First-principles data

## Ti$_3$S$_3$Se$_2$Te (R3, rhombohedral), [0001] axis strained uniaxially by +3.6%
r2SCAN+D3(BJ) results
lowest optical phonon at the zone centre (negative if imaginary): 100.8 cm⁻¹

## Pt$_2$AuIn (P4/mmm, tetragonal)
HISS results
lowest optical phonon at the zone centre (negative if imaginary): 94.35 cm⁻¹

## NiLa$_3$O (Pm$\bar{3}$m, cubic)
vdW-DF2 results
lowest optical phonon at the zone centre (negative if imaginary): -46.23 cm⁻¹

## NaIrSe2 (R-3m)
DFT (PBEsol) results
lowest optical phonon at the zone centre (negative if imaginary): 106.2 cm⁻¹

## Mg2Cd2HgSe5 (Imm2)
DFT (PBEsol) results
lowest optical phonon at the zone centre (negative if imaginary): 24.71 cm⁻¹

## ScZrLiZn (P4mm)
DFT (PBEsol) results
lowest optical phonon at the zone centre (negative if imaginary): 123.1 cm⁻¹

## Mo$_2$Ga$_2$C (P6$_3$/mmc, hexagonal)
DFT (PBEsol) results
lowest optical phonon at the zone centre (negative if imaginary): 42.59 cm⁻¹
resistivity from phonons at 300 K (in the basal plane): 17.24 μΩ cm
resistivity from phonons at 300 K (along c): 127.8 μΩ cm
electron-phonon coupling constant λ: 0.280
electrons' mean free path at 300 K: 7.123 nm
experiment: resistivity = 52.5 μΩ cm (polycrystal, 295 K)

## ScInSe$_2$ (Amm2, orthorhombic), in the unit cell of PrInSe$_2$
DFT (PBEsol) results
lowest optical phonon at the zone centre (negative if imaginary): -36.44 cm⁻¹